First-principles data

Within PBEsol, Fr2MoOI5 (No. 107) (uniaxial strain ε = -1.5% along [110]) (remark: not the ground state; without LO-TO splitting) is found to have a top optical phonon of 962 cm⁻¹. Within PET-OMat-S (machine-learned potential), VP4 (No. 15) ((100)-plane biaxial strain: -2.4%) (remark: without LO-TO splitting) is found to have a top optical phonon of 481 cm⁻¹. Cs3In2Cl9 (No. 167) was studied in r2SCAN+rVV10 (remark: without LO-TO splitting), where its top optical phonon equals 303 cm⁻¹. Mg8SeTe7 (Pmm2) was studied in PET-OMat-S+D3(BJ) (machine-learned potential) (remark: without LO-TO splitting), where its top optical phonon equals 295 cm⁻¹. Within MACE-MPA-0 (machine-learned potential), BaCdSb2 (No. 129) (remark: without LO-TO splitting) is found to have a top optical phonon of 146 cm⁻¹. Within PET-OMat-S (machine-learned potential), Fe5Ni6Al (No. 71) (remark: without LO-TO splitting) is found to have a top optical phonon of 329 cm⁻¹. Within HSE06, BaAg2GeSSe3 (No. 1) (uniaxial strain ε = +1% along [100]) (remark: without LO-TO splitting) is found to have a top optical phonon of 376 cm⁻¹. Within PBEsol, CNAS (Ca3Al3Si2NbO14) (remark: without LO-TO splitting) is found to have a top optical phonon of 974 cm⁻¹. Within MACE-MPA-0 (machine-learned potential), BaNb2O6 (No. 60) (remark: without LO-TO splitting) is found to have a top optical phonon of 869 cm⁻¹. Au2Ga2GeO6 (No. 12) (at 9 gigapascals) was studied in PBEsol (remark: without LO-TO splitting), where its top optical phonon equals 722 cm⁻¹. Within HSE06, Ag2SnTeO6 (No. 146) (remark: without LO-TO splitting) is found to have a top optical phonon of 684 cm⁻¹. Within r2SCAN, YAg3Sc2Se6 (C2/m) (remark: without LO-TO splitting) is found to have a top optical phonon of 233 cm⁻¹. Within r2SCAN, Rb6OTe2 (No. 225) (keeping the Cs6OTe2 lattice) (remark: without LO-TO splitting) is found to have a top optical phonon of 277 cm⁻¹. Within PET-OMat-S (machine-learned potential), W2IrPt (P4/mmm) (remark: without LO-TO splitting) is found to have a top optical phonon of 188 cm⁻¹. Within r2SCAN+U+rVV10, Ni(N2H5)2(SO4)2 (No. 2) (remark: without LO-TO splitting) is found to have a top optical phonon of 3452 cm⁻¹. Measurements on TaS2 (2H, P63/mmc) find a highest zone-centre phonon of 400 cm⁻¹ (Raman spectroscopy). Within HSE06+D3(BJ), 4Hb-TaS2 (remark: without LO-TO splitting) is found to have a top optical phonon of 417 cm⁻¹. Mo2Sb2O11 (No. 166) was studied in r2SCAN+rVV10 (remark: has imaginary modes; without LO-TO splitting), where its top optical phonon equals 1030 cm⁻¹. Within PBEsol, CoNi2Ga (No. 123) (uniaxial strain ε = -2% along [001]) (remark: without LO-TO splitting) is found to have a top optical phonon of 286 cm⁻¹. Within PBEsol, K5AuI4 (No. 12) (remark: without LO-TO splitting) is found to have a top optical phonon of 123 cm⁻¹. Within r2SCAN, MgUB2O7 (Pbcm) (remark: without LO-TO splitting) is found to have a top optical phonon of 1518 cm⁻¹. LaFeIrGa2 (No. 119) was studied in MACE-MPA-0 (machine-learned potential) (remark: doubtful: it relaxed to a cell whose proportions differ from the given one's by over 8%; without LO-TO splitting), where its top optical phonon equals 213 cm⁻¹. Within r2SCAN, Tl2SnZn2Te4 (C2/m) (remark: without LO-TO splitting) is found to have a top optical phonon of 179 cm⁻¹. RbVO3 (No. 57) was studied in r2SCAN (remark: without LO-TO splitting), where its top optical phonon equals 994 cm⁻¹. Within r2SCAN, Cu2ZnAl2Se5 (No. 8) (remark: without LO-TO splitting) is found to have a top optical phonon of 390 cm⁻¹. ordered Hf0.75Zr0.25GeSb (No. 107) (at 1 gigapascals) was studied in PBEsol (remark: without LO-TO splitting), where its top optical phonon equals 228 cm⁻¹. Within PET-MAD-S 1.6 (machine-learned potential), CaCd2Zn2Te5 (No. 160) (remark: without LO-TO splitting) is found to have a top optical phonon of 233 cm⁻¹. KSb2 (No. 12) was studied in r2SCAN+rVV10 (remark: without LO-TO splitting), where its top optical phonon equals 170 cm⁻¹. In2SeS2 (I41md) was studied in r2SCAN+rVV10 (remark: without LO-TO splitting), where its top optical phonon equals 354 cm⁻¹. Within r2SCAN+U, Rb2CrCl5·H2O (No. 62) (remark: without LO-TO splitting) is found to have a top optical phonon of 3523 cm⁻¹. Sb3AsS6 (No. 11) was studied in r2SCAN+rVV10 (remark: without LO-TO splitting), where its top optical phonon equals 359 cm⁻¹. La2PdZnSb2O2 (No. 115) was studied in MACE-MPA-0 (machine-learned potential) (remark: without LO-TO splitting), where its top optical phonon equals 378 cm⁻¹. Within r2SCAN, La2Zn6Ge3 (No. 189) (remark: without LO-TO splitting) is found to have a top optical phonon of 243 cm⁻¹.